When the neutral Li self-interstitial (Liᵢ) in AgBiCl₆Li₂ in R3 (30-atom cell) is calculated with RS-DDH, the calculated largest spacing between adjacent energy levels near the Fermi level is 2.585 eV, the calculated energy of the lowest unoccupied state relative to the highest occupied state is 2.585 eV, the total spin moment per cell is 1 μB and the maximum spin magnetic moment on a single atom is 0.405 μB.
We ran r2SCAN+rVV10 on a Ga substitutional on Sn (Ga_Sn) in Br₆CaSn₂ in C2/m (1 in 6) and found that its calculated largest spacing between adjacent energy levels near the Fermi level is 1.605 eV and its calculated energy of the lowest unoccupied state relative to the highest occupied state is 0.000 eV.
We ran GGA-PBEsol on a Sb substitutional on Se (Sb_Se) (site 6 of 6) in MgSe₂Zn in P3m1 (5.56% Sb) and found that its calculated largest spacing between adjacent energy levels near the Fermi level is 0.683 eV and its calculated energy of the lowest unoccupied state relative to the highest occupied state is 0.000 eV.
We ran HSE06+D3(BJ) on a Ca substitutional on Ga (Ca_Ga) (site 1 of 2) in 3R-gallium monoselenide (1 in 14) and found that its calculated largest spacing between adjacent energy levels near the Fermi level is 1.184 eV and its calculated energy of the lowest unoccupied state relative to the highest occupied state is 0.000 eV. Experiment gives undoped GaSe (R3m) a band gap of 2.1 eV (Photoluminescence).